Computed values

Experimentally, GaS (3-layer polytype, R-3m) has a band gap of 2.55 eV (film, room-temperature photoluminescence). At the r²SCAN+rVV10 level, GaS (space group R-3m) shows a calculated band gap of 1.9 eV.
According to DFT (LDA), Al5P2As3 (space group I-4m2) has a volume of 21 Å³ per atom.
According to r²SCAN with HSE06 band edges, N on O's site in LaTa3O9 (space group Pnma) (site 8d at 0.03 0.03 0.16) has a unpaired electrons (charge +3) of 0.00, a unpaired electrons (charge +2) of 1, a unpaired electrons (charge +1) of 0.00 and a unpaired electrons (charge -1) of 0.00.
According to DFT-r2SCAN, CrCoP (space group P-62m) has a plasma frequency of 1.46 eV, a rms Fermi velocity of 1.18 ×10⁵ m/s, a resistivity times mean free path of 31.3 ×10⁻¹⁶ Ω m², a lowest plasma frequency of 1.43 eV, a highest plasma frequency of 1.50 eV and a resistivity times mean free path along best axis of 27.2 ×10⁻¹⁶ Ω m².
At the DFT-r2SCAN level, NaCaLaH6 (space group P3) (at 300 K) shows a median speed (heat carriers along the worst direction) of 1.4 km/s and a median lifetime (heat carriers along the worst direction) of 2.0 ps.
According to r²SCAN+rVV10, Ag2BaF5 (space group C2/m) has an energy of formation of -2.3 eV per atom.
According to DFT-r2SCAN, IrTa4C2 (space group Cmcm) has a mean Bader basin volume (Ta) of 12.9 Å³, a mean Bader basin volume (Ir) of 22.3 Å³ and a mean Bader basin volume (C) of 11.7 Å³.
At the DFT-r2SCAN level, In4NP2As (space group R3m) (external pressure of 2 GPa) shows a lowest optical phonon at the zone centre (negative if imaginary) of 35.47 cm⁻¹.
At the PET-OMat-S (machine-learned potential) level, Bi4Zn2Sr2CaBa (space group Cm) (+1.5% isotropic strain within the (001) plane) shows a volume of 35 Å³ per atom.
According to r²SCAN+rVV10, fcc Pt (111) on a CsCl-type NdHg (111) substrate has a work of separation of 3.77 J/m², a shortest distance across of 2.77 Å and a contact potential of 3.13 eV.
According to r²SCAN+rVV10, C12H12F5NO4Ti (space group P-1) has an electron density of states mass of 19 m_e, an effective density of conduction states at 300 K of 2e+21 per cm³, a distance to the next conduction band of 0.14 eV, a hole mass of 22 m_e, a hole density of states mass of 10 m_e and an effective density of valence states at 300 K of 8.5e+20 per cm³.
According to DFT-PBEsol, Zn2UGe2 (space group I4/mmm) has a net moment of 0.5 μB per atom.